[r2SCAN+rVV10] HfSe2 (space group P-3m1), temperature: 300: c-axis κ_lat at 300 K from first-principles Boltzmann transport (r²SCAN) = 2.19 W m⁻¹ K⁻¹
[r2SCAN+U] Y2VMoO6 (space group R3): magnetic moment = 0.0 μ_B/atom
[r2SCAN with HSE06 band edges] CuS7SiY3 (space group P63, hexagonal), Cu_{Si} center, in the growth that favours it most: formation energy at the VBM for charge state 0 = 2.00 eV, formation energy at the VBM for charge state -2 = 3.80 eV, formation energy at the VBM for charge state -3 = 5.44 eV
[r²SCAN] B3Mo2NiW (space group Cmcm, orthorhombic): density of electronic states at ε_F = 0.33 per eV per atom
[r2SCAN+rVV10] AlNS2Ti (space group C2/m, monoclinic): formation energy = -1.5 eV atom⁻¹
[r²SCAN] orthorhombic Bi4O12Ti3 (space group Aea2, orthorhombic): Ti–O nearest-neighbor distance = 1.76 Å, Bi–O nearest-neighbor distance = 2.19 Å
[rVV10] Ge2S3Sn2Te (space group Amm2, orthorhombic): mean atomic volume = 26 Å^3/atom
[r²SCAN] In2PtRh (space group P4/mmm, tetragonal): formation energy = -0.5 eV atom⁻¹
[HSE06] CuMnO2 (space group C2/m): calculated E_g (direct) = 2.50 eV
[DD-RSH-CAM] Mg4Se5Zn (space group R3m, rhombohedral), Al_{Mg} center, site 3a at 0 0 0.4: trap level E_t − E_v (0/+) = 3.95 eV, trap depth E_c − E_t (0/+) = 0.05 eV
[r²SCAN] gamma-AlBaF5 (remark: signs depend on the cell's orientation): NLO coefficient d22 = 0.40 pm/V, NLO coefficient d16 = -0.18 pm/V, NLO coefficient d23 = 0.15 pm/V, NLO coefficient d14 = 0.03 pm/V
[HSE06] K2NpO4 (space group I4/mmm, tetragonal): calculated E_g (direct) = 3.60 eV, bandgap calculated with spin–orbit coupling (SOC) = 3.07 eV
[r2SCAN+U] BaNi2O8P2 (space group R-3, rhombohedral), (0001) surface, terminated by half a layer of Ba, with O beneath, from the bulk band edges: surface ionization potential (IP) = 5.0 eV
[r2SCAN + SOC] AgPSe (space group Pnma, orthorhombic) (remark: The undoped crystal's own electrons and holes change the coefficient by 10 μV/K or more up to 10²⁰ per cm³ at 300 K, up to 10²⁰ at 600 K and up to 10²¹ at 900 K, and the second set's often at heavier doping and lower temperature too. Those values, of which some even have their sign reversed, hang on the overlap, and on giving electrons and holes the same relaxation time. r2SCAN can close a real gap): relaxation-time-normalized electrical conductivity of the undoped crystal at 300 K = 25 ×10¹⁸ per Ω m s, relaxation-time-normalized electrical conductivity of the undoped crystal at 600 K = 31 ×10¹⁸ per Ω m s, relaxation-time-normalized electrical conductivity of the undoped crystal at 900 K = 37 ×10¹⁸ per Ω m s
[PBEsol] Al5As2Ga2Sb5 (space group R3m, rhombohedral) (remark: doubtful: the gap is so narrow that the bands may be inverted): electron band mass = 0.07 m_0
[r2SCAN + SOC] Au4P10Sn (space group R3m, rhombohedral), electrons in the conduction band (remark: The undoped crystal's own electrons and holes change the coefficient by 10 μV/K or more up to 10²⁰ per cm³ at 300 K, up to 10²⁰ at 600 K and up to 10²⁰ at 900 K, and the second set's often at heavier doping and lower temperature too. Those values hang on the overlap, and on giving electrons and holes the same relaxation time. r2SCAN can close a real gap. HSE06 gives these bands no gap): S (600 K, doping 1e+18 cm⁻³) = -6 μV K⁻¹, S (600 K, doping 1e+19 cm⁻³) = -7 μV K⁻¹, S (600 K, doping 1e+20 cm⁻³) = -23 μV K⁻¹, S (600 K, doping 1e+21 cm⁻³) = -42 μV K⁻¹
[r²SCAN] stibiocolumbite (NbO4Sb): stiffness coefficient c11 = 166 GPa, stiffness coefficient c12 = 35.3 GPa, stiffness coefficient c13 = 28.9 GPa, stiffness coefficient c22 = 98.4 GPa, stiffness coefficient c23 = 50.0 GPa, stiffness coefficient c33 = 164 GPa
[r2SCAN+rVV10] film of TaN(10-10) [P-6m2] on AgYTe2(001) (remark: this method failed a lab check: work of separation): work of separation per unit area = 0.34 J m⁻²
[PBEsol] fct CoPt, +1% uniaxial strain along [001]: mean atomic volume = 13 Å^3/atom; vs experiment: unstrained CoPt (P4/mmm): volume = 13.34 Å³/atom (diffraction)
[r²SCAN] NaTbP2S6 (space group P-1): m_h* at 5° from [11−1] = 1.1 m_0, m_h* at 15° from [111] = 2.6 m_0, m_h* at 14° from [1−10] = 9.6 m_0
[r2SCAN + SOC] As4Ni2Pd2TiZr2 (space group Pm, monoclinic), positive charge carriers (holes) (remark: The undoped crystal's own electrons and holes change the coefficient by 10 μV/K or more up to 10²⁰ per cm³ at 300 K, up to 10²¹ at 600 K and up to 10²¹ at 900 K, and the second set's often at heavier doping and lower temperature too. Those values, of which some even have their sign reversed, hang on the overlap, and on giving electrons and holes the same relaxation time. r2SCAN can close a real gap. HSE06 gives these bands no gap): maximum PF/τ at 300 K = 4.2 ×10¹⁰ W/(m K² s), maximum PF/τ at 600 K = 3.8 ×10¹⁰ W/(m K² s), maximum PF/τ at 900 K = 1.6 ×10¹⁰ W/(m K² s)
[rVV10] TaSn3S4Se4 (space group P3m1): lowest zone-center optical phonon frequency (negative if imaginary) = 50.12 cm^-1
[r²SCAN] ZrNiPt (space group Cmcm) (remark: metallic, and in good metals electrons carry most of the heat): Pugh's ratio B/G = 2.92, v_l = 4.85 km s⁻¹, v_t = 2.35 km s⁻¹, Debye-averaged speed of sound = 2.64 km s⁻¹, Debye temperature T_D = 314 K, theoretical minimum κ_L = 0.85 W m⁻¹ K⁻¹
[r2SCAN+rVV10] C16H20CoN14S2 (space group P-1, triclinic): bulk modulus B_0 = 17 GPa
[r²SCAN] AlFeHf4 (space group P4/mcc, tetragonal): density of electronic states at ε_F = 0.72 per eV per atom
[r²SCAN] RuRh2Pd2 (space group P-3m1): reflectivity for light of wavelength 450 nm = 75 %, reflectivity for light of wavelength 550 nm = 78 %, reflectivity for light of wavelength 633 nm = 81 %, reflectivity for light of wavelength 650 nm = 81 %
[r2SCAN+U] F6FeGe (space group P-1, triclinic): formation energy relative to the convex hull = 0.0 meV per atom, mass density = 4.12 g/cc
[r2SCAN+rVV10] film of Nb3S4(10-10) on PbSe(100): minimum interfacial distance = 2.62 Å
[r²SCAN] Ba2CuGaS4 (space group P21/m): electron effective mass along [001] = 0.30 m_0, conduction-band effective mass along the bc-plane normal = 0.48 m_0, b-axis electron effective mass = 0.77 m_0
[r²SCAN] MnFeGe (space group P-3m1): phonon cut-off frequency ν_max = 296 cm^-1
[r²SCAN] Al2PtRu (space group P4/mmm, tetragonal), V_{Al}[0] center, 32-atom cell: electronic density of states near the Fermi level (within about 0.4 eV) = 0.177 states/eV per atom
[HSE06] AuBaLaS3 (space group Pnma, orthorhombic): calculated energy band gap = 2.7 eV